{"formula": "TiPoO4", "sg": "Cmc2_1, orthorhombic", "xc": "r²SCANh, of the electrons alone, at long wavelengths", "optical birefringence": 0.070, "refractive index (RI)": 2.380}
{"formula": "CaAlO(BO3)", "sg": "P6_3, hexagonal", "xc": "r²SCAN, of the electrons alone, at long wavelengths", "optical birefringence": 0.047, "refractive index (RI)": 1.499}
{"formula": "Na4SnO3", "sg": "Cc, monoclinic", "xc": "HSEsol, of the electrons alone, at long wavelengths", "optical birefringence": 0.049, "refractive index (RI)": 1.828}
{"formula": "Ba4Mo3O10", "sg": "I4/mmm", "xc": "PBEsol+U, on the structure from r²SCAN+U, of the electrons alone, at long wavelengths", "optical birefringence": 0.380, "refractive index (RI)": 2.600}
{"formula": "Ga2GeS", "sg": "I-42d, tetragonal", "xc": "r²SCAN, of the electrons alone, at long wavelengths", "optical birefringence": 0.148, "refractive index (RI)": 3.319}
{"formula": "Sr2MgSb2", "sg": "Cmc21", "xc": "HSEsol, of the electrons alone, at long wavelengths", "optical birefringence": 0.068, "refractive index (RI)": 2.881}
{"formula": "ordered Ge0.75Si0.25O2", "sg": "P3_221, trigonal", "xc": "r²SCANh, of the electrons alone, at long wavelengths", "optical birefringence": 0.020, "refractive index (RI)": 1.640}
{"formula": "MgZn3O4", "sg": "Cm", "xc": "r²SCAN, of the electrons alone, at long wavelengths", "optical birefringence": 0.017, "refractive index (RI)": 1.953}
{"formula": "NaReO4", "sg": "P-1", "xc": "r²SCANh, of the electrons alone, at long wavelengths", "optical birefringence": 0.019, "refractive index (RI)": 1.518}
{"formula": "trirutile MgTa2O6", "xc": "HSE06, of the electrons alone, at long wavelengths", "optical birefringence": 0.090, "refractive index (RI)": 2.087, "experiment": "refractive index = 2.07 (in the basal plane, direct focusing in a polarizing microscope)"}
{"formula": "Pb2GeO4", "sg": "P4_2/mbc, tetragonal", "xc": "r²SCAN, of the electrons alone, at long wavelengths", "optical birefringence": 0.006, "refractive index (RI)": 2.303}
{"formula": "BiB2S4", "sg": "P4/nnc, tetragonal", "xc": "r²SCAN, of the electrons alone, at long wavelengths", "optical birefringence": 0.101, "refractive index (RI)": 2.673}
{"formula": "SnWO4", "sg": "Ama2", "xc": "r²SCANh, of the electrons alone, at long wavelengths", "optical birefringence": 0.449, "refractive index (RI)": 2.467}
{"formula": "scheelite-type ThGeO4", "xc": "HSE06, of the electrons alone, at long wavelengths", "optical birefringence": 0.005, "refractive index (RI)": 1.978, "experiment": "ThGeO4 (I41/amd): refractive index = 1.954 (at 589 nm, along c, polarizing microscope)"}
{"formula": "Bi2ZnO4", "sg": "P4/ncc, tetragonal", "xc": "r²SCANh, of the electrons alone, at long wavelengths", "optical birefringence": 0.066, "refractive index (RI)": 2.227}